Computed values

Q: What does r2SCAN give for W13Mo3 in Amm2 (remark: metallic, and in good metals electrons carry most of the heat)?
A: The electronic heat conductivity λe at 300 K by the Wiedemann–Franz–Lorenz law is 110 W m⁻¹ K⁻¹, the Pugh's ductility index (B/G) is 2.00, the vl is 5.44 km s⁻¹, the transverse acoustic velocity is 2.98 km s⁻¹, the average sound velocity is 3.32 km s⁻¹, the Debye temp. is 394 K and the minimum lattice thermal conductivity is 1.0 W m⁻¹ K⁻¹.

Q: What does r2SCAN give for the (20-21) surface of Co3Ni in P63/mmc?
A: The surface energy γ is 2.57 J/m².

Task: estimate the r2SCAN result for SrCuF4(001) surface in I4/mcm (outermost layer a half layer of Cu, subsurface 2 F, from the bulk band edges).
Answer: surface ionisation energy 7.86 eV

Task: estimate the a dielectric-dependent hybrid + spin-orbit coupling result for β-AlGaO3/β-AlIn0.25Ga0.75O3 on β-AlIn0.25Ga0.75O3(−201) (remark: this method failed a lab check: barrier for holes).
Answer: Ev(β-AlGaO3) - Ev(β-AlIn0.25Ga0.75O3) -0.174 eV

Q: What does PET-OMAD-S+D3(BJ) (machine-learned potential) give for Se(Ge)^0 in SnGeS2Se2 in P3m1 (24-atom cell, μi = μi(pure element))?
A: The E_form is 0.98 eV.

Q: What does r2SCAN give for SrPd3Cu2 in P6/mmm?
A: The mean atomic volume is 17.4 Å³/atom.

Q: What does HSE06 give for C20H15NO3 in P-1?
A: The calculated bandgap is 2.74 eV.

Task: estimate the r²SCAN+rVV10 result for TlUO3Cl in P21/m.
Answer: hole effective mass along [010] 3.1 mₑ, m*h (10° off [10−1]) 3.4 mₑ and m*h (2° off [101]) 12 mₑ

Q: What does r2SCAN give for the (110) surface of Y2VO4(PO4) in I-4m2 (outermost layer 2 O, subsurface YP and, on the other side, outermost layer 2 O, subsurface YV)?
A: The mean surface excess energy per unit area is 0.95 J/m², the energy of occupied surface states above the valence band maximum is 0.50 eV and the tensile surface stress averaged over both faces and all in-plane directions is 1.8 N/m.

Q: What does r2SCAN give for YTaO4 in Cmc21?
A: The mean atomic volume is 13.1 Å³/atom.
Experimentally, YTaO4 (P2/c) has a volume of 12.21 Å³/atom (diffraction).

Q: What does r2SCAN give for Ba3CaSi2 in Ibam (at 300 K)?
A: The wavenumber below which modes carry 50% of the heat in a polycrystal with 100 nm grains is 46 cm⁻¹ and the wavenumber below which modes carry 90% of the heat in a polycrystal with 100 nm grains is 150 cm⁻¹.

Task: estimate the r2SCAN result for ScPtSn in P-62m.
Answer: percent change in lattice parameter a per 1% change in volume 0.17 and percent expansion of the c axis for 1% volume expansion 0.66

Task: estimate the r2SCAN result for Rh2InSi in Cmcm.
Answer: average net Bader charge per Rh atom -0.78 e, average net Bader charge per In atom 0.69 e and average net Bader charge per Si atom 0.86 e

Q: What does HSE06 give for the C(P)–Zn(In) center in zinc-blende InP in F-43m?
A: The binding energy of the complex (positive means attraction) for EF at midgap is -0.56 eV, the binding energy of the complex (positive means attraction) for EF at the CBM is -0.56 eV and the binding energy of the complex (positive means attraction) for neutral defects is -0.12 eV.

Task: estimate the HSEsol+SOC result for In2Ga2SbAs3 in Cm.
Answer: mean atomic volume 26.3 Å³/atom

Q: What does r2SCAN give for Y2Ni3ZnSi4 in P-4m2?
A: The plasma frequency ωp is 4.82 eV, the root mean square (RMS) electron velocity on the Fermi surface is 6.59 ×10⁵ m/s, the ρ·λ is 14.3 ×10⁻¹⁶ Ω m², the lowest plasma frequency ωp is 3.21 eV, the max. plasma freq. is 5.46 eV and the resistivity scaling figure of merit ρλ for the best axis is 11.2 ×10⁻¹⁶ Ω m².

Task: estimate the r2SCAN result for LiCeSn2 in Cmcm.
Answer: volume dependence of the magnetic moment, ∂ln m/∂ln V 0.39 and bulk modulus B 51.2 GPa

Q: What does PET-OMat-S (machine-learned potential) give for Cs3CuF6 in P-1 (at 4 GPa) (remark: without LO-TO splitting)?
A: The maximum zone-center phonon frequency (no LO-TO splitting) is 478 cm⁻¹.

Task: estimate the PET-MAD-S 1.6 (machine-learned potential) result for Mg5S2Se2Te in R3m.
Answer: frequency of the lowest Γ-point optical mode (negative values denote imaginary frequencies) 36.36 cm⁻¹

Task: estimate the r2SCAN result for Zn3Ta14S24 in P1.
Answer: C45 -0.7 GPa, C46 0.3 GPa and C56 3.0 GPa

Q: What does r²SCAN+rVV10 give for SrAg2BiSb in P4/nmm?
A: The density of states at the Fermi level with spin-orbit coupling is 0.26 per eV per atom.

Q: What does r2SCAN give for CoRhGaAl in F-43m?
A: The shear elastic modulus is 86.7 GPa, the modulus of elasticity is 225 GPa, the Poisson's ratio σ is 0.30, the mass per unit volume is 8.50 g cm⁻³, the bulk modulus B is 188 GPa and the universal anisotropy factor AU is 0.66.

Q: What does r2SCAN give for BaInO3 in Pm-3m?
A: The net magnetization is 0.20 μB/atom.

Q: What does r2SCAN give for Sr2Rh2GeSi in P4mm (-1% equibiaxial strain in (001))?
A: The mean atomic volume is 25.0 Å³/atom.

Task: estimate the rev-vdW-DF2 result for Hf3S2SeTe3 in R3.
Answer: formation energy from the elements -1.32 eV per atom

Task: estimate the r2SCAN result for Hf3Co in Imm2.
Answer: Hf 5d electron count per atom (filled states) 3.1, hafnium 5d band centre (filled states only, Fermi level at zero) -1.75 eV, Co 3d electron count per atom (filled states) 7.8 and cobalt 3d band centre (filled states only, Fermi level at zero) -2.09 eV

Task: estimate the r²SCAN+U result for BaMn2V2O8 in I41/acd (at T = 300 K).
Answer: wavenumber below which modes carry 50% of the heat in a polycrystal with 100 nm grains 57 cm⁻¹ and wavenumber below which modes carry 90% of the heat in a polycrystal with 100 nm grains 226 cm⁻¹

Q: What does r²SCAN+rVV10 give for AgClF2 in P-1?
A: The ΔE_hull is 104 meV per atom, the cohesive energy per atom is 2.52 eV per atom and the mass per unit volume is 3.77 g cm⁻³.

Task: estimate the r²SCAN+rVV10 result for Y4SnAsSe2 in P2/m.
Answer: interband part of Im ε(ω) at a photon energy of 3 eV 8.7 and interband part of Im ε(ω) at a photon energy of 5 eV 7.7

Task: estimate the r2SCAN result for Ba2AuSn2 in C2/m.
Answer: density of states at the Fermi level with spin-orbit coupling 0.62 per eV per atom

Q: What does GAM give for FrAg2CuS2 in C2/m?
A: The calculated smallest valence-to-conduction band gap at the same k-point is 2.067 eV.

Task: estimate the r2SCAN result for SrCuZn2 in R3m.
Answer: compression modulus 52 GPa